{"compound": "NbKB₂O₆", "space_group": "Pmn2₁", "method": "r2SCAN", "quadrupole coupling size (Nb) [MHz]": 13.1, "highest NQR line (Nb) [MHz]": 2.06, "field gradient Vzz (B) [×10²¹ V/m²]": 2.63, "field gradient's asymmetry (B)": 0.25, "quadrupole coupling size (B) [MHz]": 2.58, "highest NQR line (B) [MHz]": 1.30}
{"compound": "Mg2BeS3", "space_group": "Cc", "method": "r2SCAN+D3(BJ)", "calculated band gap [eV]": 3.84}
{"compound": "TiMo₂Te₆", "space_group": "C2/m", "method": "r2SCAN+rVV10", "lowest optical phonon at the zone centre (negative if imaginary) [cm⁻¹]": -50.57}
{"compound": "InHg₂Er (110)", "space_group": "Fm3̄m", "method": "LDA", "surface energy [J/m²]": 0.77}
{"compound": "In₂Cu₃PdZr₂", "space_group": "P4̄m2", "method": "r2SCAN", "field gradient Vzz (Zr) [×10²¹ V/m²]": -2.08, "field gradient's asymmetry (Zr)": 1, "quadrupole coupling size (Zr) [MHz]": 8.85, "highest NQR line (Zr) [MHz]": 2.34, "field gradient Vzz (Pd) [×10²¹ V/m²]": -0.43, "field gradient's asymmetry (Pd)": 0.00}
{"compound": "RbMnZnH6", "space_group": "P-6m2", "method": "r2SCAN", "quadrupole coupling size (Mn) [MHz]": 67.3, "highest NQR line (Mn) [MHz]": 20.2, "field gradient Vzz (Zn) [×10²¹ V/m²]": 7.06, "field gradient's asymmetry (Zn)": 0.00, "quadrupole coupling size (Zn) [MHz]": 20.8, "highest NQR line (Zn) [MHz]": 6.25}
{"compound": "Tl2AgNpBr8", "space_group": "P2/m", "method": "r2SCAN+U", "volume [Å³ per atom]": 35.6}
{"compound": "Al₅Co₆V", "space_group": "Cmmm", "method": "r2SCAN", "formation energy [eV per atom]": -0.49}
{"compound": "Zn₂Pd₉Hf", "space_group": "P4/mmm", "method": "r2SCAN", "electrons per atom (filled shells, Hf 5d)": 2.7, "band centre from the Fermi level (filled shells, Hf 5d) [eV]": -3.11, "electrons per atom (filled shells, Pd 4d)": 9.4, "band centre from the Fermi level (filled shells, Pd 4d) [eV]": -2.70, "electrons per atom (filled shells, Zn 3d)": 10, "band centre from the Fermi level (filled shells, Zn 3d) [eV]": -6.86}
{"compound": "C₁₂H₂₁ClN₂O", "space_group": "P1̄", "method": "r2SCAN+rVV10 shifted to the HSE06 gap", "refractive index at long wavelengths": 1.68, "electronic permittivity": 2.82, "refractive index at 589 nm": 1.71, "birefringence at long wavelengths": 0.166, "birefringence at 589 nm": 0.187, "Abbe number": 34}
{"compound": "Bi₅Y₄Ca", "space_group": "Immm", "method": "r2SCAN+rVV10", "elastic constant (C44) [GPa]": 17.0, "elastic constant (C55) [GPa]": 55.6, "elastic constant (C66) [GPa]": 17.0}
{"compound": "Al₂MnTi", "space_group": "P4/mmm", "method": "r2SCAN", "nearest neighbours (Al–Al) [Å]": 2.78, "nearest neighbours (Ti–Mn) [Å]": 2.78}
{"compound": "Nb₄Ba₅O₁₅", "space_group": "P3̄m1", "measured": "smallest direct gap = 3.9 eV (powder, diffuse reflectance)", "method": "HSEsol", "calculated least direct gap [eV]": 4.25}
{"compound": "La₅Si₃", "space_group": "P6₃/mcm", "method": "r2SCAN", "log moment slope with log volume": 0.76, "hydrostatic bulk modulus [GPa]": 51.9}
{"compound": "W₄Se₃S₃Te₂", "space_group": "P1", "method": "HSE06+D3(BJ)", "bulk modulus [GPa]": 72}
{"compound": "IrKRb₂Br₆", "space_group": "Fm3̄m", "method": "r2SCAN+rVV10 shifted to the HSE06 gap", "onset of direct absorption at 10 per μm [eV]": 4.69, "direct absorption at 589 nm [per μm]": 0.00, "efficiency of an ideal solar cell 0.5 μm thick by direct absorption [%]": 1.2}
{"compound": "Sc3Ag2Zn", "space_group": "P4/mmm", "method": "r2SCAN", "bulk modulus [GPa]": 87}
{"compound": "AlPS₄", "space_group": "I4̄", "method": "r2SCAN", "remark": "signs depend on the cell's orientation", "ions' part of the Pockels coefficient (r41) [pm/V]": 0.46, "ions' part of the Pockels coefficient (r63) [pm/V]": 0.38, "ions' part of the Pockels coefficient (r51) [pm/V]": 0.17, "ions' part of the Pockels coefficient (r13) [pm/V]": -0.02}
{"compound": "TiVB4", "space_group": "P6/mmm", "method": "r2SCAN+SOC", "density of states within about 0.2 eV of the Fermi level [states/eV per atom]": 0.307}
{"compound": "amorphous InGaZnO4", "system": "Re on Ga's site, mean over sites", "method": "r2SCAN", "remark": "the same calculation in HSE06 failed its lab check; a learned potential made the glass; only 2 of 6 sites gave a value", "transition level above valence band (0/-1) [eV]": 2.24, "transition level above valence band (+1/-1) [eV]": 2.15}
{"compound": "Rb₂TeSe₄", "space_group": "C2/m", "method": "r2SCAN+rVV10 shifted to the HSE06 gap", "calculated onset above band gap [eV]": 0.13, "onset of direct absorption at 10 per μm [eV]": 2.09, "direct absorption at 589 nm [per μm]": 11, "efficiency of an ideal solar cell 0.5 μm thick by direct absorption [%]": 24.5}
{"compound": "CuNiHfSi₂", "space_group": "I4̄m2", "method": "r2SCAN", "formation energy [eV per atom]": -0.61}
{"compound": "Y4Mg3Cu", "space_group": "P4/mmm", "method": "r2SCAN", "resistivity times mean free path along worst axis [×10⁻¹⁶ Ω m²]": 21.8}
{"compound": "Si₅C₃Ge₂", "space_group": "I4̄m2", "method": "GFN1-xTB (tight binding)", "lowest optical phonon at the zone centre (negative if imaginary) [cm⁻¹]": 81.87}
{"compound": "ZnCd₂Te₂Se", "space_group": "Cmc2₁", "system": "Va_Se defect", "method": "HSE06", "transition level above valence band (+2/0) [eV]": 0.73, "transition level below conduction band (+2/0) [eV]": 1.02}
{"compound": "AlNi₂PtSc₄", "space_group": "R3̄m", "system": "-0.5% (0001) biaxial strain", "method": "r2SCAN", "strain normal to the (0001) plane [%]": 0.475}
{"compound": "Sc₃Mn₃S₈", "space_group": "C2/m", "method": "r2SCAN", "volume [Å³ per atom]": 20.7}
{"compound": "a-Ti₀.₅₇Nb₀.₄₃Ox", "method": "r2SCAN+rVV10", "remark": "a learned potential made the glass", "density [g/cm³]": 4.163, "Young's modulus [GPa]": 87.765, "mean coordination of the cations": 5.568, "mean bond length [Å]": 1.941, "formation energy [eV/atom]": -3.072}
{"compound": "Cu2AlBS4", "space_group": "I-4", "system": "Al vacancy, in the growth that favours it most", "method": "r2SCAN with HSE06 band edges", "formation energy with Fermi level at valence band top (charge -3) [eV]": 5.89}
{"compound": "PbBeSb₂", "space_group": "I4̄2d", "method": "PBEsol", "density of states within about 0.2 eV of the Fermi level [states/eV per atom]": 0.149}
{"compound": "Np₂LiI₈", "space_group": "P1̄", "method": "r2SCAN+rVV10", "magnetisation [T]": 0.17}
{"compound": "ZnHgCd₂Se₂S₂", "space_group": "Pmm2", "method": "OFR2", "hole mass (harmonic mean over directions) [m_e]": 0.196, "energy of mixing from Cd2HgZnSe4 and Cd2HgZnS4 in the Pmm2 structure [meV/atom]": 7.695}